[r2SCAN+U] monoclinic SrLaFeSnO6 (Pc): density = 6.45 g/cm³, ΔE vs. competing phases = 24 meV/atom
[GW (G0W0@PBE)] CaAlSiH (P3m1), -1% biaxial strain in the (0001) plane: theoretical Eg = 0.80 eV
[r²SCAN] Lu3YMg2Cd2 (P-4m2): shear modulus of elasticity = 31 GPa, Young's modulus (Y) = 80 GPa
[r²SCAN] monoclinic Na2UTe2O10 (C2/m): average volume per atom = 13.9 Å³/atom
[r²SCAN] orthorhombic Rb2SrMgI6 (Cmc21): density = 3.62 g/cm³, cohesive energy Ec = 2.89 eV per atom
[GW (G0W0@PBE)] fluorite cadmium(II) fluoride (Fm-3m), (001)-plane biaxial strain: +0.8%: theoretical Eg = 5.37 eV [observed: unstrained CdF2 (Fm-3m): band gap 7.8 eV (an indirect gap, at an unstated temperature)]
[optB86b-vdW] AgGaP2S6 (C2): formation enthalpy = -0.33 eV per atom
[r2SCAN+U] monoclinic NaScV3O5 (P2/m): density = 4.68 g/cm³, ΔE vs. competing phases = 27 meV/atom
[r2SCAN+rVV10] Li2AuSb (F-43m): formation enthalpy = -0.56 eV per atom
[r²SCAN] tetragonal Ba8Mn2O9 (P-4m2): density = 5.93 g/cm³, ΔE vs. competing phases = 55 meV/atom, cohesive energy Ec = 5.03 eV per atom, DOS at EF = 0.11 per eV per atom
[r2SCAN+U] Sr3LaCo2Fe2O12 (R3): density = 6.05 g/cm³, ΔE vs. competing phases = 16 meV/atom, DOS at EF = 0.10 per eV per atom
[r2SCAN+rVV10] Co3O5Cl (P31m): density = 4.71 g/cm³, ΔE vs. competing phases = 164 meV/atom, cohesive energy Ec = 4.41 eV per atom
[mBJ] cubic beryllium telluride (F-43m), uniaxial strain ε = -2% along [111]: conduction-band effective mass = 0.40 mₑ
[PBEsol] rock-salt calcium sulphide, uniaxial strain ε = +2.4% along [001]: average volume per atom = 22.7 Å³/atom [observed: unstrained CaS (Fm-3m): volume 23.03 Å³/atom (diffraction)]
[r²SCAN] tetragonal YPd4AuAl2 (I4/mmm): formation enthalpy = -0.92 eV per atom
[PBEsol] monoclinic Si3C2 (Cm), uniaxial strain ε = +0.8% along [010]: theoretical Eg = 0.00 eV
[r²SCAN] monoclinic lanthanum tungsten nitride (C2/c): formation enthalpy = -1.09 eV per atom
[G0W0@r2SCAN (with r2SCAN's spin-orbit coupling added)] monoclinic LiAsTe2 (Cc): theoretical spin-orbit-corrected G0W0 minimum direct gap = 0.82 eV, smallest vertical gap minus band gap by single-shot GW including spin-orbit effects = 0.20 eV
[r²SCAN] orthorhombic Eu3Ga8 (Immm): bulk modulus K = 56 GPa
[PET-OMat-S+D3(BJ) (machine-learned potential)] monoclinic ordered BiSbSe0.5Te2.5 (Pm), two-dimensional (2D) nanosheet, 1-layer: cleavage energy Ecl = 0.39 J m⁻²
[PBE0@PBE] trigonal ordered Ga0.5Al0.5N(11-20) (P3m1), 4.7 Å thick film: theoretical lowest direct band-gap energy E_dir = 3.571 eV
[HSE06] scheelite-type rubidium perrhenate: theoretical lowest direct bandgap = 5.80 eV
[r²SCAN] hexagonal nickel polonide (P63/mmc): average volume per atom = 20.2 Å³/atom
[PBEsol] antifluorite lithium telluride, uniaxial strain ε = +1.2% along [111]: average volume per atom = 22.5 Å³/atom [observed: unstrained Li2Te (Fm-3m): volume 22.93 Å³/atom (diffraction)]
[PBE] rock-salt barium telluride: average volume per atom = 44.1 Å³/atom [observed: volume 42.62 Å³/atom (diffraction)]
[PBE] monoclinic europium orthosilicate (C2/m): average volume per atom = 14.2 Å³/atom [observed: Eu2SiO4 (Pnma): volume 14.10 Å³/atom (diffraction)]
[r2SCAN+rVV10] hexagonal Ba3CrSbO3 (P63/m): theoretical Eg = 1.56 eV
[PBEsol] cubic TaW (Pm-3m): density = 18.32 g/cm³, nearest-neighbor distance averaged over all atoms = 2.780 Å, mean W–neighbor distance (8 nearest neighbors) = 2.780 Å, mean Ta–neighbor distance (8 nearest neighbors) = 2.780 Å
[MACE-MPA-0+D3(BJ) (machine-learned potential)] InSe, sheet, two layers, parallel, Se over Se: bilayer binding energy = 0.163 J m⁻²
[PBE] GdLuO3 (Pnma): average volume per atom = 14.1 Å³/atom
[PBEsol] trigonal Ba2ThS3 (P-3m1): theoretical Eg = 0.00 eV
[r²SCAN] CsV3GeSb4 (P6/mmm): density = 5.78 g/cm³, ΔE vs. competing phases = 29 meV/atom, cohesive energy Ec = 3.53 eV per atom, DOS at EF = 0.35 per eV per atom